First-principles data

| Crystal | Space group | Theory | Mean atomic volume [Å^3/atom] | lab value |
|---|---|---|---|---|
| Pd2Pt | P-3m1 | r²SCAN | 15 | - |
| RbPd(SO4)2 | P-1 | r²SCAN | 15 | - |
| Mg₅Pd₂ | P6₃/mmc | r²SCAN | 19 | volume = 18.99 Å³/atom (diffraction) |
| defect chalcopyrite ZnGa₂Se₄ | - | r²SCAN | 24 | - |
| ScAuZn₄ | P6/mmm | r²SCAN | 16 | - |